We ran DFT (r2SCAN) on PdAsO4 [Cm] and found that its energy above the ground-state hull is 90 meV atom⁻¹, its energy of cohesion is 3.90 eV atom⁻¹, its DOS(E_F) is 0.05 per eV per atom, its γ_band is 0.66 mJ/(mol K²) and its mass per unit volume is 6.17 g/cc. When MnAgZn3 [Cmcm] is calculated with DFT (r2SCAN), the energy above the ground-state hull is 7 meV atom⁻¹, the energy of cohesion is 2.18 eV atom⁻¹, the DOS(E_F) is 0.23 per eV per atom, the γ_band is 2.75 mJ/(mol K²) and the mass per unit volume is 8.02 g/cc. We ran DFT (r2SCAN) on ScTi2 [Pmmn] and found that its energy above the ground-state hull is 82 meV atom⁻¹, its energy of cohesion is 4.38 eV atom⁻¹, its DOS(E_F) is 0.69 per eV per atom, its γ_band is 4.86 mJ/(mol K²) and its mass per unit volume is 3.97 g/cc. When pyrochlore yttrium hafnate (Y2Hf2O7) [Fd-3m] is calculated with r2SCAN, harmonic, the r2SCAN ratio of the top to the bottom of the first phonon gap (1 if gapless) is 1.08, the r2SCAN-calculated energy of zero-point motion is 60.3 meV atom⁻¹ and the r2SCAN phonon entropy S_ph(298 K) is 250 J/(mol K). We ran DFT (r2SCAN) on V2Mo5Cr [Pbam] and found that its energy above the ground-state hull is 71 meV atom⁻¹, its energy of cohesion is 5.15 eV atom⁻¹, its DOS(E_F) is 0.44 per eV per atom, its γ_band is 8.32 mJ/(mol K²) and its mass per unit volume is 9.01 g/cc. When Ni3Pt [I4/mmm] is calculated with DFT (r2SCAN), the energy above the ground-state hull is 0.0 meV atom⁻¹, the energy of cohesion is 5.00 eV atom⁻¹, the DOS(E_F) is 1.16 per eV per atom, the γ_band is 10.92 mJ/(mol K²), the mass per unit volume is 12.98 g/cc and the formation enthalpy with spin-orbit coupling is -0.087 eV atom⁻¹. When Mn2Ge [Pnma] is calculated with DFT (r2SCAN), the energy above the ground-state hull is 13 meV atom⁻¹, the energy of cohesion is 3.61 eV atom⁻¹, the DOS(E_F) is 0.61 per eV per atom, the γ_band is 4.32 mJ/(mol K²) and the mass per unit volume is 6.74 g/cc. When La2Au2Ga3 [C2/m] is calculated with DFT (r2SCAN), the energy above the ground-state hull is 116 meV atom⁻¹, the energy of cohesion is 4.04 eV atom⁻¹, the DOS(E_F) is 0.58 per eV per atom, the γ_band is 9.52 mJ/(mol K²), the mass per unit volume is 9.43 g/cc and the formation enthalpy with spin-orbit coupling is -0.742 eV atom⁻¹. When Ni5Pd6Cu [Immm] is calculated with DFT (r2SCAN), the energy above the ground-state hull is 51 meV atom⁻¹, the energy of cohesion is 4.30 eV atom⁻¹, the DOS(E_F) is 1.11 per eV per atom, the γ_band is 31.4 mJ/(mol K²) and the mass per unit volume is 10.62 g/cc. When Ti3NbC4 [Cmmm] is calculated with PBEsol+DMFT at 600 K with a fixed double counting, the DMFT magnetic-ion character of the band-edge states (lesser of the two edge values, 0 if there is no gap or a broad band defines it) is 0.00 % and the electronic heat capacity coefficient by DMFT is 4.8 mJ/(mol K²). When WVSi2C4 [P3m1] is calculated with PBEsol+DMFT, the electronic specific-heat coefficient γ is 7.184 mJ/(mol K²). When CaCo2As2 [I4/mmm] is calculated with DFT (r2SCAN), the energy above the ground-state hull is 1 meV atom⁻¹, the energy of cohesion is 4.05 eV atom⁻¹, the DOS(E_F) is 0.43 per eV per atom, the γ_band is 5.10 mJ/(mol K²) and the mass per unit volume is 6.31 g/cc. When Nb3V2Si3 [P63/mcm] is calculated with DFT (r2SCAN), the energy above the ground-state hull is 20 meV atom⁻¹, the energy of cohesion is 6.01 eV atom⁻¹, the DOS(E_F) is 0.69 per eV per atom, the γ_band is 12.96 mJ/(mol K²) and the mass per unit volume is 6.56 g/cc. When ScZrTi2Bi2 [I4mm] is calculated with PBEsol+DMFT, the electronic specific-heat coefficient γ is 16.938 mJ/(mol K²). When Ba2CaB2S6 [C2/m] is calculated with DFT (r2SCAN), the S_vib(50 K) is 45 J/(mol K), the S_vib(100 K) is 123 J/(mol K), the S_vib(200 K) is 246 J/(mol K), the S_vib(298 K) is 333 J/(mol K), the S_vib(600 K) is 506 J/(mol K) and the S_vib(1000 K) is 641 J/(mol K). We ran DFT (r2SCAN) on olivine-type NaYGeO4 and found that its S_vib(50 K) is 7.7 J/(mol K), its S_vib(100 K) is 34.3 J/(mol K), its S_vib(200 K) is 93.1 J/(mol K), its S_vib(298 K) is 142.1 J/(mol K), its S_vib(600 K) is 247.1 J/(mol K) and its S_vib(1000 K) is 332.5 J/(mol K). We ran DFT (r2SCAN) on Na3FeS3 [P21/c] and found that its heat capacity C_v at 50 K is 47.6 J/(mol K), its heat capacity C_v at 100 K is 105.0 J/(mol K), its heat capacity C_v at 200 K is 148.4 J/(mol K), its heat capacity C_v at 298 K is 161.7 J/(mol K), its heat capacity C_v at 600 K is 171.5 J/(mol K) and its heat capacity C_v at 1000 K is 173.6 J/(mol K). When TiVFeCo [F-43m] is calculated with PBEsol+DMFT (remark: doubtful: differences from other cells or methods may come from unequal k-meshes, smearings or other settings), the electronic specific-heat coefficient γ is 34.024 mJ/(mol K²). We ran DFT (r2SCAN) on Sc8CAs3Te4 [R-3m] and found that its energy above the ground-state hull is 48 meV atom⁻¹, its energy of cohesion is 4.96 eV atom⁻¹, its DOS(E_F) is 0.45 per eV per atom, its γ_band is 16.8 mJ/(mol K²), its mass per unit volume is 5.26 g/cc and its formation enthalpy with spin-orbit coupling is -1.365 eV atom⁻¹. We ran DFT (r2SCAN) on LaIrP [I41md] and found that its S_vib(50 K) is 16.5 J/(mol K), its S_vib(100 K) is 45.0 J/(mol K), its S_vib(200 K) is 86.1 J/(mol K), its S_vib(298 K) is 113.7 J/(mol K), its S_vib(600 K) is 164.1 J/(mol K) and its S_vib(1000 K) is 202.2 J/(mol K). We ran r2SCAN+rVV10 on glassy Ge9Sb16Se75 (remark: a learned potential made the glass) and found that its vibrational entropy at 300 K is 5.23 k_B per atom and its zero-point energy (ZPE) is 24.5 meV atom⁻¹. We ran PET-OMAD-S (machine-learned potential) on ordered Cd0.75Mg0.25Te [P-4m2] and found that its minimum optical phonon frequency ω_min at the Γ point (imaginary modes negative) is 30.95 cm⁻¹, its average linear CTE at 300 K is 5.465 ppm/°C, its overall Grueneisen parameter (T = 300 K) is 0.540, its constant-pressure heat capacity at 300 K is 48.42 J/(mol K) and its entropy at 298.15 K is 91.10 J/(mol K). We ran DFT (r2SCAN) on IrAl7 [Cmmm] and found that its minimum optical phonon frequency ω_min at the Γ point (imaginary modes negative) is 102.7 cm⁻¹, its average linear CTE at 300 K is 14.18 ppm/°C, its overall Grueneisen parameter (T = 300 K) is 2.196, its constant-pressure heat capacity at 300 K is 184.56 J/(mol K) and its entropy at 298.15 K is 210.00 J/(mol K). When Ba9In4H [I4/m] is calculated with DFT (r2SCAN), the energy above the ground-state hull is 3 meV atom⁻¹, the energy of cohesion is 2.61 eV atom⁻¹, the DOS(E_F) is 1.18 per eV per atom, the γ_band is 38.8 mJ/(mol K²) and the mass per unit volume is 4.78 g/cc. We ran DFT (r2SCAN) on Sr8Cu3In4N5 [Immm] and found that its energy above the ground-state hull is 0.0 meV atom⁻¹, its energy of cohesion is 3.61 eV atom⁻¹, its DOS(E_F) is 0.15 per eV per atom, its γ_band is 7.0 mJ/(mol K²) and its mass per unit volume is 5.26 g/cc. When it is measured, the density is 5.26 g/cm³ (orthorhombic, single crystal, calculated from X-ray cell). When fcc copper (Cu) is calculated with DFT (r2SCAN), the equilibrium volume at 300 K is 11.61 Å³/atom, the density ρ at T = 300 K is 9.09 g/cc, the B_static is 163 GPa, the inverse compressibility at 0 K is 159 GPa, the inverse compressibility at 300 K is 153 GPa and the constant-pressure heat capacity at 300 K is 24.4 J/(mol K). As measured, it has a volume of 11.81 Å³/atom (diffraction), a density of 8.96 g/cm³ (cubic, 298 K), a bulk modulus of 140 GPa (293 K, soft) and a heat capacity of 24.8 J/(mol K) (fcc, 293 K). When YRhPdZn [F-43m] is calculated with DFT (r2SCAN), the energy above the ground-state hull is 71 meV atom⁻¹, the energy of cohesion is 4.48 eV atom⁻¹, the DOS(E_F) is 0.54 per eV per atom, the γ_band is 5.04 mJ/(mol K²) and the mass per unit volume is 8.89 g/cc. When SrMg2N2 [P-3m1] is calculated with PET-OMAD-S (machine-learned potential), the entropy at 298.15 K is 99.40 J/(mol K). When Y2NbNi9 [P4/mmm] is calculated with DFT (r2SCAN), the energy above the ground-state hull is 120 meV atom⁻¹, the energy of cohesion is 4.92 eV atom⁻¹, the DOS(E_F) is 0.23 per eV per atom, the γ_band is 6.4 mJ/(mol K²) and the mass per unit volume is 8.32 g/cc. When CaPd9Sn2 [P4/mmm] is calculated with DFT (r2SCAN), the energy above the ground-state hull is 21 meV atom⁻¹, the energy of cohesion is 4.29 eV atom⁻¹, the DOS(E_F) is 0.46 per eV per atom, the γ_band is 13.1 mJ/(mol K²), the mass per unit volume is 10.43 g/cc and the formation enthalpy with spin-orbit coupling is -0.497 eV atom⁻¹. We ran DFT (r2SCAN) on Sc6Co5Ga [Immm] and found that its energy above the ground-state hull is 13 meV atom⁻¹, its energy of cohesion is 4.58 eV atom⁻¹, its DOS(E_F) is 0.45 per eV per atom, its γ_band is 12.7 mJ/(mol K²) and its mass per unit volume is 5.38 g/cc. We ran DFT (r2SCAN) on Fe7B3 [P63mc] and found that its energy above the ground-state hull is 67 meV atom⁻¹, its energy of cohesion is 5.28 eV atom⁻¹, its DOS(E_F) is 0.36 per eV per atom, its γ_band is 8.6 mJ/(mol K²) and its mass per unit volume is 7.35 g/cc.